First-principles data

Task: estimate the r2SCAN+rVV10 with HSE06 band edges result for N_Te in trigonal BiSiTe₃ (P-31m, No. 162) (in the growth that favours it most).
Answer: midgap formation energy 3.13 eV

Q: What does r²SCAN give for rhombohedral Li₄Sc₃PuSe₈ (R-3m, No. 166)?
A: The Pu spin moment magnitude (with SOC) is 4.56 μ_B and the net spin magnetic moment including spin–orbit interaction is 4.85 μB per formula unit.

Measurements on PbSe0.5Te0.5 (alloy, Fm-3m) find a band gap of 0.3 eV (300 K, optical gap).
Task: estimate the MN15-L result for orthorhombic Pb₂SeTe (Pmm2, No. 25).
Answer: theoretical bandgap 0.65 eV

In the lab, unstrained InSe (P63/mmc) shows a highest zone-centre phonon of 227 cm⁻¹ (micro-Raman at room temperature).
Q: What does PET-OMAD-S+D3(BJ) (machine-learned potential) give for beta-indium(II) selenide (+1% uniaxial strain along [11-20]) (remark: without LO-TO splitting)?
A: The highest phonon wavenumber at q = 0 (without LO–TO splitting) is 228 1/cm.